First-principles data

compound; symmetry; system; functional; remark; result; measured
Ca2LaIr9 intermetallic; R-3m; -; DFT (r2SCAN); -; "unscreened Drude plasma energy 2.82 eV; minimum Drude plasma frequency over polarization directions 2.46 eV; lowest plasmon energy 22.69 eV; plasmonic figure of merit −ε′/ε″ at 633 nm 0.34; solar absorptance of an opaque sample 32 %; visible light transmission (VLT) through a 10 nm film 15 %"; -
KErMo2O8 (potassium erbium molybdenum oxide); Pbcn; -; DFT (r2SCAN); -; mean atomic volume 15.3 Å3/atom; volume = 15.14 Å³/atom (100 K, diffraction)
melt-quenched amorphous LaAlZrOx (La:Al:Zr = 64:27:9); -; -; r2SCAN with HSE06's shift; a learned potential made the glass; "calculated Tauc gap energy ET 5.373 eV; index of refraction (n) for 633 nm light 1.986"; -
Sc6Co2Sn intermetallic; Immm; -; DFT (r2SCAN); -; "ρλ along the worst axis 66.0 ×10⁻¹⁶ Ω m²; current spin polarization 1 %"; -
HfTa2C3 (hafnium tantalum carbide); Immm; -; DFT (r2SCAN); -; "calculated density 13.86 g/cc; decomposition energy ΔEd (compound minus competing phases) 4 meV atom⁻¹; N(EF) 0.26 per eV per atom"; -
FeNiRh4S8 (iron nickel rhodium sulfide); F-43m; -; hybrid DFT (HSE06); doubtful; calculated bandgap energy 0.63 eV; -
MgSO4; Pnma; N on O's site, site 4c at 0.35 0.25 0.46; hybrid DFT (HSE06); -; "(+/0) charge transition level above the VBM 1.05 eV; donor ionization energy (+/0) 6.79 eV; acceptor ionization energy (0/−) 2.97 eV; (0/−) charge transition level below the CBM 4.87 eV"; -
Nb3Rh intermetallic; Pm-3n; -; DFT (r2SCAN); -; "root-mean-square displacement of Nb along one axis at 0 K 0.035 Å; root-mean-square displacement of Rh along one axis at 0 K 0.035 Å"; -
SrMgSi4 (strontium magnesium silicide); P6/mmm; -; DFT (LDA); -; mean atomic volume 18.6 Å3/atom; -
Sr2NbO3N; Cmcm; conduction electrons; r2SCAN with spin–orbit coupling; The undoped crystal's own electrons and holes change the coefficient by 10 μV/K or more up to 10¹⁸ per cm³ at 900 K, and the second set's often at heavier doping and lower temperature too. Those values hang on the gap, and on giving electrons and holes the same relaxation time. r2SCAN usually makes a gap too narrow. HSE06 gives these bands a gap of 1.52 eV; "maximum PF/τ at 300 K 9.5 ×10¹⁰ W/(m K² s); maximum PF/τ at 600 K 18 ×10¹⁰ W/(m K² s); maximum PF/τ at 900 K 26 ×10¹⁰ W/(m K² s)"; -
CdGaSbS; R3m; -; r2SCAN+rVV10; -; "bandgap pressure coefficient αP 39.0 meV/GPa; calculated volumetric deformation potential of the energy gap -2.26 eV; calculated direct-gap volume deformation potential aV -2.26 eV; incompressibility K 58.0 GPa"; -
Ti4Se5S; C2/m; -; DFT (r2SCAN); -; net magnetization 0.00 Bohr magnetons per atom; -
Ga6P2BiSb3; P3m1; -; vdW-DF-C09; -; mean atomic volume 26.8 Å3/atom; -
Ba2Zn2OSe2F2; I4/mmm; -; DFT-PBEsol; -; K0 68 GPa; -
Y2NbRh3; R-3m; -; DFT (r2SCAN); -; "number of 4d electrons per yttrium atom in filled states 2.0; occupied Y 4d band center relative to the Fermi level -2.37 eV; number of 4d electrons per niobium atom in filled states 4.2; occupied Nb 4d band center relative to the Fermi level -2.67 eV; number of 4d electrons per rhodium atom in filled states 8.3; occupied Rh 4d band center relative to the Fermi level -2.86 eV"; -
PdHg6; R-3m; -; MS-PBEl; -; near-Fermi-level density of states (DOS, window half-width ≈ 0.2 eV) 0.331 states/eV per atom; -
PdPtSi2 (palladium platinum silicide); Pmc21; using the CoPtSi2 cell parameters; r2SCAN+rVV10; -; near-Fermi-level density of states (DOS, window half-width ≈ 0.2 eV) 0.238 states/eV per atom; -
Pd4Pt5Ga4 intermetallic; I4/m; -; DFT (r2SCAN); metallic, and in good metals electrons carry most of the heat; "bulk-to-shear modulus ratio 4.18; longitudinal speed of sound 4.22 km/s; shear sound velocity 1.80 km/s; average sound speed v_avg 2.03 km/s; characteristic Debye temperature Θ 246 K; lower limit of lattice thermal conductivity 0.72 W/m·K"; -
Cu2InAlTeSe3; P1; -; MACE-MPA-0+D3(BJ) (machine-learned potential); -; lowest zone-center optical phonon frequency (negative if imaginary) 50.87 cm-1; -
TiCrIr6 intermetallic; P-6m2; -; DFT (r2SCAN); -; mean atomic volume 14.0 Å3/atom; -
NaRa2PuO6 (sodium radium plutonium oxide); Fm-3m; -; r2SCAN+U; -; "E_hull 0.0 meV atom⁻¹; calculated density 8.35 g/cc"; -
C19H13N; P-1; -; r2SCAN with spin–orbit coupling; -; "spin-splitting energy ΔE (VB) 0.00 meV; valence-band spin-splitting constant 0.00 eV Å; conduction-band spin splitting 0.00 meV; linear spin-splitting coefficient of the conduction band 0.00 eV Å"; -
Rb2PbNpS4; P2/m; -; r2SCAN+rVV10; -; "number of 5f electrons per neptunium atom in filled states 3.9; normalized first moment of the occupied Np 5f projected density of states about the VBM -0.92 eV; number of 3p electrons per sulfur atom in filled states 4.8; normalized first moment of the occupied S 3p projected density of states about the VBM -2.07 eV"; -
Bi(01-12) [R-3m] grown on BiVO4(11-1) [C2/c]; -; -; r2SCAN+rVV10; this method failed a lab check: work of separation; interfacial work of separation 0.398 J m-2; -